crystal  space group  case  method  remark  result  expt.
Al2Te3  Cc  -  DFT-r2SCAN  -  theoretical density 4.43 g/cm³; signed distance to the hull of all other phases (positive above) 15 meV atom⁻¹; cohesive energy E_c 3.35 eV/atom  Al2Te3 (hexagonal): density 4.5 g/cm³ (298 K); Al2Te3 (phase not stated): cohesive energy 3.36 eV per atom (heats of formation)
PbNiLuLi  F-43m, no. 216  -  MS-B86bl  -  directional harmonic mean hole mass ⟨1/m_h*⟩⁻¹ 0.223 m_e  -
α-germanium monosulfide  -  -  DFT-HSE06  -  calculated smallest direct band-gap energy E_g,dir 1.76 eV  smallest direct gap 1.6 eV (single crystal, room-temperature absorption)
beta-WLa2O6  P2_12_12_1, no. 19  O vacancy, site at 0.17 0.3 0.25, multiplicity 4, Wyckoff letter a  r²SCAN with HSE06 band edges  further charges may be stable  FWHM at room temperature of the luminescence from hole capture by a centre of charge +1 0.73 eV  -
AgSr5O6  C2/m, no. 12  -  DFT-r2SCAN  -  energy above the ground-state hull 78 meV atom⁻¹; cohesive energy E_c 4.87 eV/atom; theoretical density 5.38 g/cm³  -
Na2V3O7  C2/m  -  DFT-HSE06  -  calculated VBM–CBM gap 2.28 eV  -
InNiKF6  P-31c, no. 163  -  r²SCAN+U  -  main component V_zz of the EFG tensor at F -6.88 ×10²¹ V/m²; (V_xx − V_yy)/V_zz at the F site 0.84  -
amorphous Ge46Te54  -  -  r²SCAN+rVV10  a learned potential made the glass  density (d) 5.594 g/cm³; tensile modulus 28.9 GPa; mean coordination number 2.96; mean bond length 2.740 Å; energy of formation 0.0601 eV/atom  -
HgGeWO6  P312, no. 149  -  DFT-r2SCAN  -  basal-plane hole effective mass 1.3 m_e; m*_h,∥c 0.71 m_e  -
C15H13Br2ClN2O3  P-1, no. 2  -  r²SCAN+rVV10  -  N 2p orbital occupancy per atom 3.3; occupied N 2p band center relative to the valence band maximum -5.68 eV; Br 4p orbital occupancy per atom 5.0; occupied Br 4p band center relative to the valence band maximum -2.64 eV; Cl 3p orbital occupancy per atom 5.1; occupied Cl 3p band center relative to the valence band maximum -3.49 eV  -
AlFe2Si  P4/mmm, no. 123  -  DFT-r2SCAN  -  ΔH_f -0.23 eV/atom  -
NiAl(110) on top of TiO2-terminated SrTiO3(001)  -  -  r²SCAN+rVV10  this method failed a lab check: a work of adhesion's change between two substrates  separation work 1.41 J/m²; adhesion energy W_ad (capped at twice the metal's surface energy) 1.41 J/m²; equilibrium contact angle 107 deg  -
Sc2SbTe(10-11) slab  P6_3/mmc, no. 194  Te-terminated, with Sc and Sb beneath  r²SCAN+rVV10  -  WF 3.95 eV  -
ruthenium monosilicide  P2_1/c, no. 14  -  DFT-r2SCAN  -  plasma frequency 3.29 eV; RMS Fermi velocity 3.40 ×10⁵ m/s; ρ_0λ product 16.9 ×10⁻¹⁶ Ω m²; minimum unscreened plasma frequency 2.25 eV; largest principal plasma frequency 4.06 eV; resistivity–mean free path product along the best axis 11.9 ×10⁻¹⁶ Ω m²  -
Pt6Ca2GeAs  Pmmn, no. 59  -  DFT-r2SCAN  -  density of electronic states at ε_F 0.46 per eV per atom  -
α-manganese molybdate  C2/m, no. 12  -  PBE0  -  Mn spin moment 4.20 Bohr magnetons  -
C16H17ClN4OS  P-1, no. 2  -  r²SCAN+rVV10  -  N 2p orbital occupancy per atom 3.6; occupied N 2p band center relative to the valence band maximum -5.15 eV; S 3p orbital occupancy per atom 4.4; occupied S 3p band center relative to the valence band maximum -1.03 eV; Cl 3p orbital occupancy per atom 5.1; occupied Cl 3p band center relative to the valence band maximum -3.44 eV  -
CaAuZn2Al  Imm2  -  DFT-r2SCAN  -  main component V_zz of the EFG tensor at Ca 1.80 ×10²¹ V/m²; (V_xx − V_yy)/V_zz at the Ca site 0.10; magnitude of C_Q(Ca) 1.78 MHz; highest pure quadrupole resonance frequency of calcium 0.380 MHz; main component V_zz of the EFG tensor at Al -0.90 ×10²¹ V/m²; (V_xx − V_yy)/V_zz at the Al site 0.09  -
monoclinic hafnium oxide  -  complex formed by a Ca-for-Hf substitution and a Sr-for-Hf substitution  DFT-HSE06  the host may rearrange around Ca_Hf–Sr_Hf(0); the host may rearrange around Ca_Hf(0); the host may rearrange around Sr_Hf(+2)  binding energy for Fermi level at the host's own trapped hole's level (energy released on pairing) -0.15 eV  -
SrBOF3  P2_1/c, no. 14  for T = 300 K  DFT-r2SCAN  -  lattice thermal conductivity (k_L) 2.1 W/m·K; isotopically pure lattice thermal conductivity 2.2 W/m·K; lattice thermal conductivity of a polycrystal with 100 nm grains 2.0 W/m·K; thermal diffusivity α (lattice only) 0.83 mm²/s; isochoric heat capacity per unit volume 2.54 MJ/(m³ K); anharmonic phonon line width in % of frequency (heat-capacity-weighted average) 3.5  -
vertical Mo0.5W0.5S2/WSeS heterostructure of monolayers  -  -  r²SCAN+rVV10  -  E_b 17.7 meV/Å^2; separation between the two sheets 3.38 Å; potential step due to the interface dipole 0.0165 eV  -
InBaAsO  Pmc2_1, no. 26  -  r²SCAN with spin–orbit coupling  The undoped crystal's own electrons and holes change the coefficient by 10 μV/K or more up to 10¹⁸ per cm³ at 600 K and up to 10¹⁹ at 900 K, and the second set's often at heavier doping and lower temperature too. Those values hang on the gap, and on giving electrons and holes the same relaxation time. r2SCAN usually makes a gap too narrow. HSE06 gives these bands a gap of 1.08 eV  undoped electrical conductivity over relaxation time at 600 K 0.0094 ×10¹⁸ per Ω m s; undoped electrical conductivity over relaxation time at 900 K 0.14 ×10¹⁸ per Ω m s  -
Sn3Zr5C  P6_3/mcm, no. 193  -  DFT-r2SCAN  -  C11 223 GPa; C12 79.9 GPa; C13 62.0 GPa; C33 231 GPa; C44 76.8 GPa  -
Mg2B24C  P-4n2, no. 118  -  DFT-r2SCAN  -  energy separation between the two highest valence bands 0.00 eV  -